DFT results

Crystal, Space group, System, Functional, Remark, Result, measured
Ga1 In1 Se3, #12, "neutral gallium antisite on the indium site (GaIn), 30-atom simulation cell", rVV10, -, calculated electronic gap between occupied and empty levels 0.104 eV, -
Ga4 Sc3 Zn7, #12, -, DFT-r2SCAN, -, "free-carrier plasma energy without interband screening 3.50 eV; minimum principal-axis bare plasma energy ħω_p,min 2.92 eV; ħω of the lowest plasmon 13.89 eV; solar-weighted absorptance of an optically thick sample 40 %; VLT (10 nm film) 18 %; spectral width of the indefinite-permittivity range 0.00 eV", -
A15 niobium-tin, -, -, B3LYP, -, E_f -0.1 eV atom⁻¹, "NbSn0.3333 (alloy, Pm-3n): formation enthalpy -21.59 kJ/mol, or -0.1678 eV/atom (298 K, Knudsen effusion mass spectrometry at high temperature)"
Cd1 O6 Pt1 Sr3, #167, at a temperature of 600 K, DFT-r2SCAN, -, phonon thermal conductivity (κ_ph) 2.3 W/m·K; isotopically pure κ_ph 2.3 W/m·K; lattice thermal conductivity at a grain size of 100 nm 2.0 W/m·K; phonon thermal diffusivity 0.83 mm²/s; heat capacity at constant volume (C_v) 2.77 MJ/(m³ K); heat-capacity-weighted anharmonic phonon linewidth as a percentage of frequency 5.0, -
Zn4SeS3, P-43m, "S migration by the interstitial mechanism, path: the easiest", r²SCAN on a learned potential's paths, -, migration energy barrier 0.56 eV, -
Ac1 Cl1 S1, #216, "biaxial ε_∥ = -0.5%, (111) plane", BEEF-vdW, -, V/N 30 Å3/atom, -
Rh4Ni, I4/m, -, DFT-r2SCAN, -, N(E) within ~0.2 eV of E_F 1.459 states/eV per atom, -
Bi1 Mn1 O5 P1, #2, at a temperature of 300 K, r²SCAN+U, -, median free path ℓ of the phonons that carry heat 38 nm; median v_g (heat carriers) 2.3 km s⁻¹; median τ_ph (heat carriers) 13 ps, -
MgF2 (magnesium fluoride), #62, -, r²SCAN+U, -, magnetization M 0.0 μB per atom, -
Cu4AuZn3, Pmma, -, DFT-r2SCAN, -, spectral width of the indefinite-permittivity range 0.00 eV; mean interband ε″ (800–2500 nm) 32, -
MnN4H8Cl2, C2/m, -, r²SCAN+rVV10, -, C44 14.7 GPa; C55 14.0 GPa; C66 14.9 GPa; C15 -4.0 GPa; C25 2.0 GPa; C35 -9.5 GPa, -
Hf1 Mg1 N4 Sc2, #10, -, PET-MAD-S 1.6 (machine-learned potential), without LO-TO splitting, ω_max(Γ) 681 cm^-1, -
Cu4 Pd5 Ti1, #123, -, DFT-r2SCAN, -, product of resistivity and electron mean free path along the least favourable axis 20.7 ×10⁻¹⁶ Ω m², -
K1 O12 P3 Sn4, #161, -, DFT-r2SCAN, -, V/N 17 Å3/atom, "volume 16.74 Å³/atom (293 K, diffraction)"
AuSb2 (gold diantimonide), #164, -, r²SCAN+rVV10, -, principal EFG component V_zz at the Sb site 3.08 ×10²¹ V/m²; η_Q(Sb) 0.00; magnitude of the Sb quadrupole coupling constant 40.5 MHz; Sb NQR frequency ν_NQR (highest line) 12.1 MHz, -
WN2 (tungsten dinitride), #187, "biaxial ε_∥ = -1.2%, (10-10) plane", DFT-PBEsol, -, V/N 9 Å3/atom, unstrained WN2 (R-3m): volume 13.18 Å³/atom (diffraction)